First-principles data

zinc-blende CdS (F-43m) / HSE06 / enthalpy of formation: -0.77 eV per atom [experiment: formation enthalpy = -148 kJ/mol (at 298 K, by oxide melt solution calorimetry)]
monoclinic CaNb$_{4}$O$_{8}$ (Cm) / r2SCAN / enthalpy of formation: -2.88 eV per atom
tetragonal ordered Sn$_{0.25}$Si$_{0.25}$Ge$_{0.5}$ (P$\bar{4}$m2) / PBEsol / enthalpy of formation: 0.07 eV per atom
tetragonal Co$_{4}$Pd$_{4}$Zn (I4/mmm) / r2SCAN / enthalpy of formation: -0.06 eV per atom
tetragonal GaMg$_{2}$P$_{2}$Ru$_{5}$ (P4/mbm) / r2SCAN / enthalpy of formation: -0.49 eV per atom
triclinic ordered K$_{0.5}$Li$_{0.5}$SbCl$_{4}$ (P$\bar{1}$) / r²SCAN+rVV10 / enthalpy of formation: -1.43 eV per atom
V2Pd (Cmcm) / r²SCAN+rVV10 (remark: doubtful: it includes the strain energy of another functional's geometry) / enthalpy of formation: -0.13 eV per atom
SrCa2LaNi (P4/mmm) / PET-OMat-S (machine-learned potential) / enthalpy of formation: -0.09 eV per atom
OsSb2O7 (Pnma) / r²SCAN+rVV10 / enthalpy of formation: -1.37 eV per atom
monoclinic Li$_{2}$MgS$_{2}$Se$_{2}$Si (Pm), Pm chemical order, 58% hetero-pairs / PET-MAD-S 1.6 (machine-learned potential) / enthalpy of formation: -1.24 eV per atom
rhombohedral RbCmO$_{2}$ (R$\bar{3}$m) / r2SCAN / enthalpy of formation: -2.72 eV per atom
trigonal BaO$_{6}$RhSb (P312) / PBEsol / enthalpy of formation: -1.56 eV per atom
trigonal BaTa$_{3}$Zn$_{5}$ (P$\bar{3}$m1) / r2SCAN / enthalpy of formation: -0.14 eV per atom
Ti4V2C3S3 (C2/c) / r2SCAN / enthalpy of formation: -1.24 eV per atom
tetragonal Pt$_{12}$Sc$_{3}$V (P4/mmm) / r2SCAN / enthalpy of formation: -0.97 eV per atom
trigonal GeO$_{14}$W$_{6}$ (P3) / r²SCAN+U / enthalpy of formation: -1.89 eV per atom
Heusler Pd2TiSn (Fm-3m) / BLYP / enthalpy of formation: -0.47 eV per atom
Mo4S7Se (Cm) / HSE06+D3(BJ) / enthalpy of formation: -1.04 eV per atom
cubic ordered Cd$_{0.125}$Zn$_{0.875}$ (Fm$\bar{3}$m) / r2SCAN / enthalpy of formation: 0.08 eV per atom
trigonal Mg$_{2}$N$_{2}$Sr (P$\bar{3}$m1) / r²SCAN+rVV10 / enthalpy of formation: -0.94 eV per atom
tetragonal AgIn$_{5}$ (P4/mmm) / r2SCAN / enthalpy of formation: 0.00 eV per atom
skutterudite LaOs$_{4}$Sb$_{12}$ / r²SCANh / enthalpy of formation: -0.31 eV per atom
Zr2SbAs (P63/mmc) / r2SCAN / enthalpy of formation: -1.14 eV per atom
monoclinic AsCsS (C2/m) / r²SCAN+rVV10 / enthalpy of formation: -0.85 eV per atom
monoclinic Au$_{2}$O$_{6}$RuSc (C2) / r2SCAN / enthalpy of formation: -1.34 eV per atom
monoclinic BiO$_{4}$Ru (P2$_{1}$/c) / r2SCAN / enthalpy of formation: -1.19 eV per atom
monoclinic C$_{9}$H$_{14}$Br$_{2}$N$_{4}$ (P2$_{1}$/m) / r²SCAN+rVV10 / enthalpy of formation: -0.13 eV per atom
monoclinic BiIn$_{2}$SbTe$_{4}$ (P2/m) / r²SCAN+SOC / enthalpy of formation: -0.23 eV per atom
monoclinic Cu$_{3}$Pt$_{7}$ (C2/m) / r2SCAN / enthalpy of formation: -0.13 eV per atom
monoclinic Ag$_{2}$CeCs$_{2}$Se$_{4}$ (C2/m) / r²SCAN+rVV10 / enthalpy of formation: -1.27 eV per atom
Sc2CrFeC4 (P-6m2) / r2SCAN / enthalpy of formation: -0.32 eV per atom
CaAg2P2 (I4/mmm) / r2SCAN / enthalpy of formation: -0.45 eV per atom